Table 4. Electron affinity of some elements
Element	EA (kJ/mol)
titanium	7.3
sulfur	200
xenon	unbound
barium	14
praseodymium	11
uranium	30
silver	126
tantalum	32
nitrogen	unbound
palladium	54